First-principles data

Formula	Symmetry	Case	measured	Theory	Remark	Result
NiMoWTi	#216	-	-	MACE-MPA-0 (machine-learned potential)	-	shear modulus (Hill average) 62.94 GPa; Young's modulus (Hill average) 172.0 GPa; elastic constant C11 272.7 GPa; elastic constant C12 185.7 GPa; elastic constant C44 80.63 GPa; Poisson's ratio (Hill average) 0.366
Ce3Sc2Zr2Cu3	P4/mmm	-	-	DFT (PBE)	-	volume 20.7 Å³ per atom
Fe6Mn	#12	-	-	DFT (PBE)	doubtful	density of states within about 0.2 eV of the Fermi level 1.260 states/eV per atom; spin polarisation near the Fermi level 7.41 %; largest spin moment on one atom 1.794 μB
SnNbS4	P-3m1	-	-	r²SCAN, for the best-conducting or the mean polarisation	above a zero of ε1 at 1.08 eV that is too damped to count	energy of the lowest plasmon for the best-conducting or the mean polarisation 19.57 eV
TiZr5	#189	-	-	DFT (r2SCAN)	-	energy of formation 0.04 eV per atom
MoTiAs2	#11	-	-	DFT (r2SCAN)	-	density 7.27 g/cm³; energy above competing phases 39 meV/atom; cohesive energy 4.66 eV/atom; states at Fermi level 0.31 per eV per atom
Pr4O5Se	Cm	-	-	DFT (r2SCAN)	without LO-TO splitting	top optical phonon 512 cm⁻¹
BiSm3O7	#38	-	-	r²SCAN, for one domain at 0 K	-	size of the longitudinal piezoelectric coefficient d along c 69.9 pC/N
Na3Li3Al2F12	Ia-3d	-	volume 11.13 Å³/atom (diffraction)	r²SCAN+rVV10	-	volume 10.7 Å³ per atom
MoCs3O3	#148	compare: mixture	-	DFT (PBE)	-	volume in PBE 27.02 Å³ per atom; formation energy in PBE -1.515 eV per atom
SnPdAu2	#187	-	-	DFT (r2SCAN)	-	lowest optical phonon at the zone centre (negative if imaginary) 81.99 cm⁻¹
rock-salt strontium monoselenide	-	+1.5% axial strain along [001] at fixed cross-section	unstrained SrSe (NaCl type, Fm-3m): band gap 3.81 eV (single crystal, 2 K, indirect, X conduction band to Gamma valence band)	GW (G₀W₀@PBEsol)	-	calculated band gap 3.46 eV
TaScN2	#194	-	-	DFT (PBE)	-	shear modulus 196.1 GPa; Young's modulus 475 GPa
Pt4Pd3Ir3H2	#115	-	-	DFT (r2SCAN)	-	width of the hyperbolic range of photon energy 0.00 eV; chroma C* 3; lightness L* 89; redness a* 1; yellowness b* 3; least plasma energy over polarisations 3.92 eV
Ca3BaS4	#221	-	-	PET-OMAD-S (machine-learned potential)	-	shear modulus (Hill average) 34.02 GPa; Young's modulus (Hill average) 84.61 GPa; highest zone-centre vibration of the computed cell 283.3 cm⁻¹; energy of mixing from CaS and BaS in the Fm-3m structure 111.1 meV/atom; Poisson's ratio (Hill average) 0.243; longitudinal speed of sound in a polycrystal 5.632 km/s
Rh3Pb4Sn3	Im-3m	-	-	DFT (r2SCAN)	-	density 10.97 g/cm³; energy above competing phases 129 meV/atom; cohesive energy 3.90 eV/atom; states at Fermi level 0.46 per eV per atom